We ran r2SCAN+rVV10 on BaCaTe2 (space group R-3m) and found that its V/N is 37.3 A^3/atom.

We ran r2SCAN+rVV10 on Cs2SnSb2 (space group Ibam) and found that its minimum optical phonon frequency at q = 0 is 37 1/cm and its maximum phonon frequency ω$_{max}$ at Γ (with NAC) is 189 1/cm.

When PdZr$_{2}$S$_{4}$ (palladium zirconium sulfide) (space group Cm, #8) is calculated with vdW-DF3-opt2, the formation energy is -1.41 eV/atom.

When TaMo3 (space group P4/mmm) (on the lattice of WMo3) is calculated with GGA-PBEsol, the ρλ product along [001] is 6.934 10⁻¹⁶ Ω m².

When Li$_{3}$RhH$_{4}$ (lithium rhodium hydride) (space group Cmcm, #63) is calculated with r²SCAN, the mass per unit volume is 2.90 g/cm^3, the energy relative to the most stable decomposition products is -15 meV atom⁻¹ and the E$_{coh}$ is 2.91 eV/atom.

We ran r²SCAN on Ag$_{2}$CuAl intermetallic (space group P3m1, #156) and found that its resistivity–mean free path product in the basal plane is 9.749 10⁻¹⁶ Ω m² and its ρλ product along [001] is 12.68 10⁻¹⁶ Ω m².

Experimentally, unstrained GaAs (F-43m) has a volume of 22.59 Å³/atom (diffraction). We ran Tersoff (force field) on zincblende gallium(III) arsenide ((001) in-plane biaxial strain of +4.5%) and found that its V/N is 23.7 A^3/atom.

When CrFeTe$_{2}$ (chromium iron telluride) (space group P$\bar{3}$m1, #164) is calculated with SevenNet-l3i5 (machine-learned potential) (remark: without LO-TO splitting), the top zone-centre optical mode is 191 1/cm.